| crystal | space group | case | experimental value | functional | remark | result |
|---|---|---|---|---|---|---|
| SbCu | P6$_3$/mmc, hexagonal | - | - | r2SCAN | - | calculated energy gap 0.00 eV |
| V$_2$GaInO$_6$ | P$\bar{1}$, triclinic | - | - | r²SCAN+U | - | atomic volume 11.6 Å³ per atom |
| crocoite (lead chromate) | - | r2SCAN-optimized structure | band gap = 2.3 eV (monazite, monoclinic P21/n, optical absorption) | r²SCAN with independent particles and HSE06's gap, where absorption reaches 1 per μm | by direct transitions alone, 0.09 eV above the indirect gap | calculated E$_g$ (optical) 2.94 eV |
| CaPd2Al10 | Cmcm | - | - | r2SCAN | - | spectral width of the indefinite-permittivity range 0.00 eV; ⟨ε$_2$^inter⟩ (800–2500 nm) 70 |
| Pd$_4$ZrSc$_5$ | P4/mmm, tetragonal | - | - | r2SCAN | - | average Bader volume per Sc atom 11.7 Å³; average Bader volume per Zr atom 30.7 Å³; average Bader volume per Pd atom 25.3 Å³ |
| Ni$_3$RuCu$_3$Mo | Aem2, orthorhombic | - | - | r2SCAN | - | average DOS within approximately ±0.4 eV of the Fermi level 0.972 states/eV per atom; energy relative to the Pmm2 ordering -48.75 meV/atom |
| Au$_8$Sr$_3$Ge$_3$ | Pnnm, orthorhombic | - | - | r2SCAN | - | calculated E$_g$^SOC 0.00 eV |
| bismuthyl nitrate (BiO(NO$_3$)) | Pcca, orthorhombic | chlorine substitutional on oxygen (Cl$_{O}$), 4c site at fractional coordinates (0, 0.51, 0.25), chemical potentials from the compound's predicted decomposition products | - | r²SCAN+rVV10 with HSE06 band edges | further charges may be stable | defect formation energy ΔH$_D$,q (q = +1, E$_F$ = E$_V$) 0.97 eV; defect formation energy ΔH$_D$,q (q = 0, E$_F$ = E$_V$) 3.17 eV; defect formation energy ΔH$_D$,q (q = -1, E$_F$ = E$_V$) 5.29 eV |